Computed values

| formula | symmetry | measured | method | result |
|---|---|---|---|---|
| ScVMn4 | R3m | - | r2SCAN | distance to the convex hull 119 meV atom⁻¹; cohesive energy 3.63 eV/atom; electronic density of states at the Fermi level N(E_F) 0.69 per eV per atom; γ_band 9.72 mJ/(mol K²); theoretical density 5.65 g/cm³ |
| PbTaSe2 | P-6m2 | Sommerfeld coefficient = 5.96 mJ/(mol K²) (from the heat capacity, on a single crystal) | r2SCAN | distance to the convex hull 73 meV atom⁻¹; cohesive energy 4.65 eV/atom; electronic density of states at the Fermi level N(E_F) 0.38 per eV per atom; γ_band 3.52 mJ/(mol K²); theoretical density 9.68 g/cm³; formation energy with SOC -0.692 eV/atom |